First-principles data

La4Ru2Pt (Cc) was studied in r2SCAN, where its mean net atomic charge of La from Bader analysis equals 1.19 e, its mean net atomic charge of Ru from Bader analysis equals -1.58 e and its mean net atomic charge of Pt from Bader analysis equals -1.61 e.
K2ThMo3O12 (C2/c) was studied in r2SCAN, where its n(Mo 4d) per atom summed over filled states equals 3.4, its occupied Mo 4d band center relative to the valence band maximum equals -3.49 eV, its n(O 2p) per atom summed over filled states equals 4.7 and its occupied O 2p band center relative to the valence band maximum equals -1.83 eV.
P42/nmc ZrO2(100) on P63/m Ca5P3O12F(11-20) was studied in r2SCAN+rVV10, where its work of separation W_sep equals 1.15 J/m^2, its minimum distance across the interface d_min equals 2.13 Å and its interface dipole Δ equals 0.671 eV.
Within r2SCAN, AgInS2 (R-3m) is found to have a cv at 298 K of 0.321 J g⁻¹ K⁻¹.
Within r2SCAN, RhBi (Pnma) is found to have an ε2^inter(3 eV) of 17 and an ε2^inter(5 eV) of 10.
LaPdAu (Cmcm) was studied in r2SCAN, where its n(Au 5d) per atom summed over filled states equals 9.6 and its centre of gravity of the occupied Au 5d states with respect to the Fermi energy equals -4.38 eV.
AgHgPO4 (Fdd2) was studied in r2SCAN, where its formation energy equals -1.4 eV/atom.
Interstitial Zr in ZrO2 (P42/nmc) (in the growth that favours it most) was studied in r2SCAN with HSE06 band edges (remark: further charges may be stable), where its formation energy E_f of the defect with charge +4 for a Fermi level at the top of the valence band equals -11.91 eV, its formation energy E_f of the defect with charge +3 for a Fermi level at the top of the valence band equals -8.20 eV, its formation energy E_f of the defect with charge +2 for a Fermi level at the top of the valence band equals -4.48 eV, its formation energy E_f of the defect with charge +1 for a Fermi level at the top of the valence band equals -0.45 eV and its formation energy E_f of the defect with charge 0 for a Fermi level at the top of the valence band equals 3.71 eV.
the PtGe–Ga2AsP(110) interface was studied in r2SCAN, where its interfacial energy γ equals 0.62 J/m^2.
Rb2K2BeAsP (R3m) (-2% uniaxial strain parallel to [11-20]) was studied in PBEsol, where its lowest ω_opt(Γ) (< 0 if imaginary) equals 39.20 cm^-1.
Within r2SCAN+rVV10, UTa2OS6Cl6 (P-1) is found to have an E_above_hull of 1 meV atom⁻¹, a cohesive energy (E_coh) of 4.75 eV/atom, a density ρ of 4.20 g/cm3 and a SOC-corrected formation energy of -1.501 eV/atom.
SrMgH4 (Cmc21) (at 300 kelvin) was studied in r2SCAN, where its κph equals 3.5 W m-1 K-1, its isotopically pure lattice thermal conductivity equals 3.5 W m-1 K-1, its lattice thermal conductivity κL for 100 nm grains equals 2.4 W m-1 K-1, its lattice contribution to the thermal diffusivity equals 2.0 mm²/s, its volumetric specific heat at constant volume equals 1.70 MJ/(m³ K) and its heat-capacity-weighted anharmonic linewidth-to-frequency ratio in percent equals 6.2.
Within r2SCAN+U, VWO4 (Cmmm) is found to have a μ_0M_s of 0.53 T.
Within optB88-vdW, the Zr3PdAu2Zn3(10-10) surface (P-62m) (t_film = 19.3 Å) is found to have a work function of 4.4 eV.
As measured, Co2FeGa (Fm-3m) has a volume of 11.80 Å³/atom (diffraction) and a formation enthalpy of -103.2 kJ/mol, or -0.2674 eV/atom (powder, 298 K, high-temperature direct synthesis calorimetry). full-Heusler Co2FeGa (compare: elements) was studied in RPBE, where its V_RPBE equals 12.02 A^3/atom, its E_form (GGA-RPBE) equals -0.217 eV/atom and its RPBE max. site moment equals 2.82 μ_B.
La3Pd2Ga9 (Immm) was studied in r2SCAN, where its formation energy equals -0.7 eV/atom.
Within r2SCAN, the 119Sn Mössbauer spectrum of Mg4In7Sn (P-1) is found to have a δIS (Sn, rel. to CaSnO3 or SnO2) of 2.69 mm/s, a Mössbauer quadrupole splitting of tin of -0.79 mm/s, a Vzz(Sn) of 9.53 ×10²¹ V/m² and a (Vxx − Vyy)/Vzz at the Sn site of 0.03.
LaNiSn2 (Cmcm) was studied in optB88-vdW, where its computed band gap Eg equals 0.0 eV.
Within HSE06+D3, Ba2B10O17 (P-1) is found to have a computed band gap Eg of 7.8 eV.
A Sr antisite on the Bi site in Sr2Bi2O5 (P21/m) (at (0.62, 0.25, 0.04), Wyckoff 2e, for the growth condition that minimizes the defect's E_f) was studied in r2SCAN with HSE06 band edges (remark: further charges may be stable), where its formation energy E_f of the defect with charge +3 for a Fermi level at the top of the valence band equals 1.40 eV, its formation energy E_f of the defect with charge +2 for a Fermi level at the top of the valence band equals 0.68 eV, its formation energy E_f of the defect with charge +1 for a Fermi level at the top of the valence band equals 1.10 eV, its formation energy E_f of the defect with charge 0 for a Fermi level at the top of the valence band equals 2.08 eV and its formation energy E_f of the defect with charge -1 for a Fermi level at the top of the valence band equals 3.08 eV.
Within r2SCAN, YZnInS3 (Cmcm) is found to have a Bader volume averaged over Y sites of 14.3 Å^3, a Bader volume averaged over Zn sites of 12.5 Å^3, a Bader volume averaged over In sites of 29.4 Å^3 and a Bader volume averaged over S sites of 30.3 Å^3.
Electrons in BaAl2Te4 (P4/nbm) was studied in HSE06 with spin–orbit coupling, where its Seebeck coefficient S at T = 900 K and doping concentration 1e+18 cm⁻³ equals -509 μV/K, its Seebeck coefficient S at T = 900 K and doping concentration 1e+19 cm⁻³ equals -315 μV/K and its Seebeck coefficient S at T = 900 K and doping concentration 1e+20 cm⁻³ equals -151 μV/K.
Within r2SCAN+U, Ba3LaMo3O12 (R3c) (remark: the magnetic order is undecided) is found to have a total magnetic moment per atom of 0.0 μB per atom.
Se on Cl's site in AcCl3 (P63/m) was studied in HSE06 (remark: further charges may be stable), where its charge-state transition level (3+/2+) referenced to the VBM equals 1.15 eV, its charge-state transition level (3+/2+) under the CBM equals 5.22 eV, its charge-state transition level (2+/+) referenced to the VBM equals 1.36 eV, its charge-state transition level (2+/+) under the CBM equals 5.01 eV, its charge-state transition level (+/0) referenced to the VBM equals 2.05 eV and its charge-state transition level (+/0) under the CBM equals 4.32 eV.